At the r²SCAN level, VCoSi on AlP(001) shows an areal energy density of the interface of 1.63 J m⁻².

According to r²SCAN+rVV10, Sb3Br2F16 (C2/c) has a Br atomic magnetic moment μ(Br) of 0.27 μB.

According to r²SCAN, B2 La2 Mg1 Rh5 (P4/mbm, no. 127) has a σ_abs/V for a small spherical nanoparticle in water at λ = 400–700 nm of 15 μm²/μm³ and a σ_abs/V for a small spherical nanoparticle in water at λ = 700–1350 nm of 7.3 μm²/μm³.

At the r²SCAN level, Hf2 V1 (I4/mcm, no. 140) shows a calculated Eg of 0.0 eV.

At the r²SCAN+rVV10 level, Cd3 S2 Te1 (Fdd2, no. 43) shows a modulus of elasticity in shear of 15.2 GPa, a tensile modulus of 41.8 GPa, a Poisson's ratio of 0.37, a density of 5.25 g cm⁻³, a K of 54.6 GPa and a universal elastic anisotropy index of 1.3.

According to r²SCAN shifted to the HSE06 gap, Ag2 Ba1 O7 Pa2 (Immm, no. 71) has a long-wavelength index of refraction of 2.08, an electronic dielectric constant of 4.32, a n(589 nm) of 2.15, an optical birefringence (λ → ∞) of 0.069, an optical anisotropy Δn (589 nm) of 0.078 and a V-number of 20.

At the r²SCAN+rVV10 level, amorphous Si0.69Al0.31O0.74N0.74 (remark: a learned potential made the glass) shows a harmonic heat capacity at 500 K of 0.976 J g⁻¹ K⁻¹ and a harmonic heat capacity at 600 K of 1.04 J g⁻¹ K⁻¹.

At the r²SCAN+rVV10 level, Ga2 S3 (C2/m, no. 12) shows a hole density-of-states effective mass of 2.4 m0, a hole effective density of states (Nv) at 300 K of 9.3e+19 cm⁻³ and an energy spacing of the two uppermost valence bands of 0.16 eV.

In the lab, unstrained Ni3Sn (P63/mmc) shows a band gap of 0 eV (metallic, no gap). At the OFR2 level, L12 Ni3Sn (Pm-3m, no. 221) ((001) plane strained biaxially by -1%) shows a calculated Eg of 0.0 eV.

At the r²SCAN level, Ga1 Rh1 Ru1 V1 (P4mm, no. 99) shows a magnitude of CQ(Ru) of 18.9 MHz, a highest Ru NQR frequency of 5.66 MHz, an electric field gradient Vzz at Rh of -1.26 ×10²¹ V/m², a rhodium electric field gradient (EFG) asymmetry parameter of 0.00, an electric field gradient Vzz at Ga of -2.86 ×10²¹ V/m² and a gallium electric field gradient (EFG) asymmetry parameter of 0.00.

At the r²SCAN0 level, ScNb2O6 (P21/c) shows a calculated smallest direct band-gap energy Eg,dir of 2.09 eV, a density of 5.12 g cm⁻³ and a ΔE vs. competing phases of 47 meV atom⁻¹.

According to r²SCAN, La2Mg4CoRh (Amm2) has a TC of 193 K, a mean-field transition temperature TMF of 290 K, a Curie-Weiss temperature θCW of 290 K and a spin wave (SW) bandwidth WSW of 160 meV.